We ran DFT (PBEsol) on rhombohedral RbGaC$_{2}$O$_{6}$ [R$\bar{3}$, #148] (lattice fixed to that of RbAlC$_{2}$O$_{6}$) and found that its lowest optical phonon at the zone centre (negative if imaginary) is 87.26 cm⁻¹, its mean electronic relative permittivity is 2.836, its long-wavelength refractive index (mean over directions) is 1.684 and its birefringence (extraordinary less ordinary index) is -0.217.
When rhombohedral Na$_{3}$VS$_{3}$Se [R3m, #160] is calculated with r2SCAN meta-GGA, the lowest optical phonon at the zone centre (negative if imaginary) is 39.59 cm⁻¹.
We ran DFT (PBEsol) on tetragonal Sr$_{4}$Ti$_{3}$O$_{10}$ [I4/mmm, #139] (under biaxial strain of +0.8% in the (110) plane) and found that its lowest optical phonon at the zone centre (negative if imaginary) is -35.39 cm⁻¹, its mean electronic relative permittivity is 5.666 and its long-wavelength refractive index (mean over directions) is 2.380. Measurements on unstrained Sr4Ti3O10 (I4/mmm) find an electronic permittivity of 4.7 (powder, infrared reflectivity fit).
When rhombohedral ordered PbS$_{0.6}$Se$_{0.4}$ [R$\bar{3}$m, #166] (-4.5% uniaxial strain parallel to [0001]) is calculated with DFT (PBEsol), the lowest optical phonon at the zone centre (negative if imaginary) is 33.59 cm⁻¹.
When tetragonal AgInSe$_{2}$ (-4.5% uniaxial strain parallel to [110]) is calculated with GAM, the lowest optical phonon at the zone centre (negative if imaginary) is 29.71 cm⁻¹.
We ran r2SCAN meta-GGA on orthorhombic Y$_{2}$AgGe [Amm2, #38] and found that its lowest optical phonon at the zone centre (negative if imaginary) is 89.45 cm⁻¹.
When AlSnTe3 [P-31m] (+2% biaxial strain in the (0001) plane, other dimensions held) is calculated with DFT-LDA, the lowest optical phonon at the zone centre (negative if imaginary) is 33.13 cm⁻¹.
We ran SevenNet-l3i5 (machine-learned potential) on SnGe4Se4Te [R3m] (-0.75% biaxial strain in the (0001) plane) and found that its lowest optical phonon at the zone centre (negative if imaginary) is 28.12 cm⁻¹.
When trigonal Hf$_{2}$PtS$_{6}$ [P$\bar{3}$m1, #164] (+1% uniaxial strain parallel to [11$\bar{2}$0]) is calculated with r²SCAN+D3(BJ), the lowest optical phonon at the zone centre (negative if imaginary) is 21.38 cm⁻¹.
We ran DFT (PBEsol) on trigonal Hf$_{3}$CN$_{2}$ [P$\bar{3}$m1, #164] and found that its lowest optical phonon at the zone centre (negative if imaginary) is 103.3 cm⁻¹, its resistivity from phonons at 300 K (in the basal plane) is 12.13 μΩ cm, its resistivity from phonons at 300 K (along c) is 11.92 μΩ cm, its electron-phonon coupling constant λ is 0.573 and its electrons' mean free path at 300 K is 7.342 nm.
When cubic LiRbTe [F$\bar{4}$3m, #216] is calculated with WC, the lowest optical phonon at the zone centre (negative if imaginary) is 112.6 cm⁻¹.
We ran HISS on hexagonal RuSn [P6$_{3}$/mmc, #194] and found that its lowest optical phonon at the zone centre (negative if imaginary) is -31.70 cm⁻¹.